| formula | symmetry | case | functional | remark | result | experiment |
|---|---|---|---|---|---|---|
| zeta-N₃Ti₄ | - | - | r2SCAN | - | electron-phonon resistivity at 300 K 40.0 μΩ cm | - |
| AgSeTe | I4mm | - | r2SCAN+rVV10 | - | distance between the nearest tellurium and selenium atoms 2.64 Å; distance between the nearest silver and selenium atoms 2.81 Å; distance between the nearest silver and tellurium atoms 2.82 Å | - |
| BiLiO₆Ti₂ | R3 | - | r2SCAN | - | conduction-band density-of-states effective mass 7.9 m_e; conduction-band effective DOS at 300 K 5.6e+20 per cm³; E_CB2 − E_CB1 0.00 eV; hole effective mass 2.6 m_e; hole DOS effective mass 7.2 m_e; VB effective density of states at 300 K 4.9e+20 per cm³ | - |
| Ge₆N₈Ra | Imm2 | - | r2SCAN | - | B 133 GPa | - |
| RhPd2Sn2 | Cmc21 | - | r2SCAN | - | D(EF) 0.42 per eV per atom | - |
| C₃Si₅Sn₂ | Imm2 | - | HSE06 | - | ΔHf 0.24 eV/atom | - |
| AgIn12Bi6 | R-3 | - | PBEsol | - | lowest zone-center optical phonon frequency (negative if imaginary) 11.52 1/cm | - |
| NiAs-type BaO | P6₃/mmc | biaxially strained by +2% in the (10-10) plane, cell otherwise fixed | rigid-ion Morse (force field) | without LO-TO splitting | highest Γ-point phonon frequency 439 1/cm | unstrained BaO (Fm-3m): highest zone-centre phonon = 146 cm⁻¹ (infrared TO mode) |
| Cu₂In₃Sn₂ | C2/m | - | HSE12 | - | V/N 21.8 Å3/atom | - |
| O₃Sr₂Zn | Pnma | Zn vacancy (V_Zn), under the most favorable growth conditions for the defect | r2SCAN with HSE06 band edges | further charges may be stable | energy of formation for net charge -2 with the electron chemical potential at the VBM 4.88 eV | - |
| HoO₄Sb | P-1 | - | r2SCAN | 4f moments left out | magnetization M 0.00 μB/atom | - |
| KNiRhCl6 | P312 | - | HSE06 | - | calculated band gap 3.64 eV | - |
| NiAs-type CuSn | - | - | the RPA on formation and cohesion (on r2SCAN's orbitals) | - | E_coh (RPA) 3.34 eV/atom | - |
| rocksalt BrK | Fm-3m | - | r2SCAN+rVV10 and r2SCAN | - | conduction-band Fröhlich electron–phonon coupling constant 2.88; polaron binding energy E_pol (electron) 63 meV; electron polaron effective mass 0.68 m_e; Fröhlich polaron coupling constant for holes 6.77; averaged LO-phonon energy ELO 21 meV | - |
| orthorhombic S₂Si | Ibam | - | r2SCAN+D4 | - | strong-absorption onset (α = 10 μm⁻¹) 4.656 eV; spectral reflectance at 589 nm 13.03 %; optical constant n at 589 nm 2.130; 589 nm extinction coefficient 0.000; optical constant n at 193 nm 2.470; 193 nm extinction coefficient 1.213 | - |
| AuRh₂Zn₃ | P4/mmm | - | r2SCAN | - | ε2 at 0.5 eV excluding the intraband (Drude) term 46; ε2 at 0.75 eV excluding the intraband (Drude) term 45; ε2 at 1 eV excluding the intraband (Drude) term 33; ε2 at 1.25 eV excluding the intraband (Drude) term 26; ε2 at 1.5 eV excluding the intraband (Drude) term 25; ε2 at 2 eV excluding the intraband (Drude) term 18 | - |